When germanium monosulfide (#12) is calculated with r2SCAN+rVV10, the cell volume per atom is 24 Å^3/atom. When GeS (Pnma) is measured, the volume is 20.54 Å³/atom (diffraction).

We ran PBEsol on B₃N₂P (#119) (at the lattice parameters of B₃N₂As) and found that its theoretical smallest direct gap is 1.604 eV.

We ran r²SCAN on KAu₃S₂ (#164) and found that its theoretical VBM–CBM gap is 1.9 eV.

We ran PBEsol, Reuss's bound at 300 K on LuNiB₄ (#65) and found that its PBEsol Reuss bulk modulus KR at 300 K is 205 GPa.

We ran r²SCAN on La₃Zn (#221) and found that its magnetic moment is 0.0 μB/atom.

We ran r²SCAN on Ba₃Nb₄O₁₂ (#123) and found that its magnetic moment is 0.0 μB/atom.

When thallium gallium diselenide (#140) is calculated with r²SCAN, the cell volume per atom is 27 Å^3/atom. Experimentally, it has a volume of 26.01 Å³/atom (diffraction).

We ran vdW-DF-cx on copper (under biaxial strain of -2.4% in the (001) plane, other dimensions fixed) and found that its theoretical VBM–CBM gap is 0.0 eV. Experiment gives unstrained Cu (Fm-3m) a band gap of 0 eV (a metal, no gap).

We ran optB86b-vdW on LiPb (#227) and found that its lowest q = 0 optical phonon frequency ν_opt (minus sign if imaginary) is 78.43 cm⁻¹.

When RbBiTi2O6 (Pm) is calculated with LDA, the mass per unit volume is 6.68 g/cm3.

We ran r²SCAN on epsilon-tantalum nitride (#189) (shear strain of +4.5% between the [11-20] and [1-100] directions) and found that its DOS near EF (about ±0.2 eV) is 0.088 states/eV per atom, its energy difference ΔE with respect to the unstrained lattice is 12.40 meV per atom and its σ_shear is 7.741 GPa.

When double perovskite Ca₂FeOsO₆ is calculated with PBE, the mass per unit volume is 6.04 g/cm3, the energy relative to competing phases is -15 meV per atom and the cohesive energy per atom is 5.53 eV/atom.

When WTeO₃Se₃ (#35) is calculated with PBE (remark: doubtful: it includes the strain energy of another functional's geometry), the formation energy is -0.5 eV/atom.

We ran r²SCAN on Ra₃In₂O₅Cl₂ (#139) and found that its proportion of oxygen p states at the valence band edge is 94 %.

When Au₂Bi (#227) (pressurized to 4 GPa) is calculated with PET-OMAD-S (machine-learned potential), the longitudinal wave velocity of the polycrystalline aggregate is 3.327 km/s, the vt (polycrystal) is 1.364 km/s and the Debye temperature ΘD from the average sound velocity is 168.8 K. In experiments on Au2Bi (cubic Laves phase, Fd-3m) at ambient pressure, the Debye temperature is 153 K (single crystal, calorimetric, low-temperature heat capacity).

We ran PBE on TiAl2GaO6 (R3) (remark: doubtful: it includes the strain energy of another functional's geometry) and found that its mixing enthalpy with respect to R3 TiAl₃O₆ and R3 TiGa₃O₆ is 11.35 meV per atom.